Simulation summary

1. PtTe5 in P2/m, #10: r²SCAN volume per atom 30 Å³ per atom
2. ordered K1.5Na0.5Mo0.5W0.5O4 in P3m1, #156: r²SCAN volume per atom 17 Å³ per atom
3. Lu5Ge3 in P6_3/mcm, #193: rVV10 volume per atom 23 Å³ per atom
4. ordered Mg0.25Hg0.75Se0.75Te0.25 in Pmm2, #25: r²SCAN volume per atom 24 Å³ per atom
5. ordered Cs0.5Rb0.5AlS2 in C2, #5: PBEsol volume per atom 29 Å³ per atom
6. In2AlAsSb2 in I-4m2, #119, (001)-plane biaxial strain: +4.5%: r²SCAN volume per atom 32 Å³ per atom
7. In2Al2NAs3 in Amm2, #38: PET-OMat-S (machine-learned potential) volume per atom 23 Å³ per atom
8. RbCrN2 in Fd-3m, #227: PBEsol volume per atom 16 Å³ per atom
9. Mg3DyY2ZnSi2 in Amm2, #38: PET-OMat-S (machine-learned potential) volume per atom 22 Å³ per atom
10. Al in Pm-3n, #223: HSE06 volume per atom 17 Å³ per atom [experiment: Al (Fm-3m): volume 16.41 Å³/atom (diffraction)]
11. AgMgF3 in R-3c, #167: r²SCAN volume per atom 12 Å³ per atom
12. ordered CaAuAs0.25P0.75 in Fmm2, #42: AM05 volume per atom 21 Å³ per atom